Calculated properties

- CoAsS in Pmn21, (010) surface, ending in S over Co: r²SCAN work function 5.64 eV
- cerium silicide CeSi in Pnma, #62: r²SCAN resistivity times mean free path along worst axis 27.0 ×10⁻¹⁶ Ω m², spin polarisation of current -39 %
- CrPdAs in P-62m: r²SCAN nearest neighbours (Cr–As) 2.44 Å, nearest neighbours (Pd–As) 2.55 Å
- Ge2Si3C7 in Amm2, at 3 GPa: r²SCAN+rVV10 change in volume -6.745 %
- niobium iron boride Nb2FeB2 in Cmmm, #65: r²SCAN interband ε2 (0.5 eV) 57, interband ε2 (0.75 eV) 46, interband ε2 (1 eV) 34, interband ε2 (1.25 eV) 27, interband ε2 (1.5 eV) 24, interband ε2 (2 eV) 22
- calcium nitride CaN2 in C2/c, #15: r²SCAN log moment slope with log volume 0.96, hydrostatic bulk modulus 76.5 GPa; vs observed: CaN2 (I4/mmm): bulk modulus 89 GPa (298 K, synchrotron powder XRD in a diamond-anvil cell)
- AlTi2VO6 in P1: r²SCAN+U quadrupole coupling size (V) 0.533 MHz, highest NQR line (V) 0.113 MHz
- Sc3Ru2Zn intermetallic in P-3m1, #164: r²SCAN field gradient Vzz (Zn) -0.10 ×10²¹ V/m², field gradient's asymmetry (Zn) 0.00, quadrupole coupling size (Zn) 0.306 MHz, highest NQR line (Zn) 0.092 MHz
- NbCo3Al2 in P4/mmm: r²SCAN elastic constant (C11) 260 GPa, elastic constant (C12) 79.4 GPa, elastic constant (C13) 125 GPa, elastic constant (C33) 281 GPa, elastic constant (C44) 143 GPa, elastic constant (C66) 117 GPa
- TiIr4Zn2In intermetallic in P4/mmm, #123: r²SCAN bulk modulus 229 GPa
- BiTaO4 in Pnna: phonons at Γ and the response to a field (r²SCAN) static permittivity, as AMSET was given it 60.8, polar phonon's effective energy 65 meV
- dysprosium cobalt germanide DyCo6Ge6 in P6/mmm, #191: r²SCAN states at the Fermi level per eV per atom of its element (Dy 5d) 0.17, states at the Fermi level per eV per atom of its element (Co 3d) 0.36, states at the Fermi level per eV per atom of its element (Ge 4s) 0.009, states at the Fermi level per eV per atom of its element (Ge 4p) 0.095
- scandium niobium oxide ScNbO4 in C2/m, #12: r²SCAN calculated band gap 3.73 eV; vs observed: ScNbO4 (monoclinic wolframite-type, P2/c): band gap 4.8 eV (powder, UV-vis diffuse reflectance)
- KCu2H3Se2O10 in C2/m: r²SCAN+U energy above hull 0.0 meV/atom, density 3.95 g/cm³
- V15Rh intermetallic in Pm-3m, #221: r²SCAN plasma frequency 6.01 eV, rms Fermi velocity 3.69 ×10⁵ m/s, resistivity times mean free path 5.41 ×10⁻¹⁶ Ω m², spin polarisation of current -1 %
- AgGa5Se4S4 in P-42m, #111, p-type transport: r²SCAN+SOC (remark: The undoped crystal's own electrons and holes change the coefficient by 10 μV/K or more up to 10¹⁸ per cm³ at 900 K, and the second set's often at heavier doping and lower temperature too. Those values hang on the gap, and on giving electrons and holes the same relaxation time. r2SCAN usually makes a gap too narrow. HSE06 gives these bands a gap of 1.49 eV) Seebeck coefficient at 600 K (doping 1e+18 per cm³) 686 μV/K, Seebeck coefficient at 600 K (doping 1e+19 per cm³) 488 μV/K, Seebeck coefficient at 600 K (doping 1e+20 per cm³) 290 μV/K, Seebeck coefficient at 600 K (doping 1e+21 per cm³) 100 μV/K
- ErSF in P4/nmm, at 600 K: r²SCAN frequency below which heat is carried in 100 nm grains (50%) 79 cm-1, frequency below which heat is carried in 100 nm grains (90%) 261 cm-1
- MgCd5S2Te4 in P3m1, #156, pressurized to 3 GPa: HSE lattice constant a 4.377 Å, lattice constant c 21.47 Å, density 5.412 g/cm³, mean distance to the nearest neighbour 2.621 Å, shortest distance from Cd to its first shell of neighbours 2.503 Å, longest distance from Cd to its first shell of neighbours 2.791 Å
- Ba3Ga10GeO20 in C2/m, #12: r²SCAN bulk modulus 122 GPa
- HfSe3(10-1) [P2_1/m] on top of InP(110) [F-43m]: r²SCAN+rVV10 with HSE06 band edges valence offset (film less substrate) 1.42 eV, conduction offset (film less substrate) 0.87 eV
- titanium tin nitride Ti4SnN2 in Cmcm, #63: PET-OMAD-S (machine-learned potential) bulk modulus 174 GPa
- I4/mcm W5Si3(100) on I-42d SiO2(001): r²SCAN+rVV10 (remark: this method failed a lab check: work of separation) work of separation 1.00 J/m²
- CaAlGe in P-6m2: r²SCAN mean interband ε2 from 800 to 2500 nm 15
- yttrium molybdenum nitride YMoN3 in P2_1/m, #11: r²SCAN formation energy -1.10 eV per atom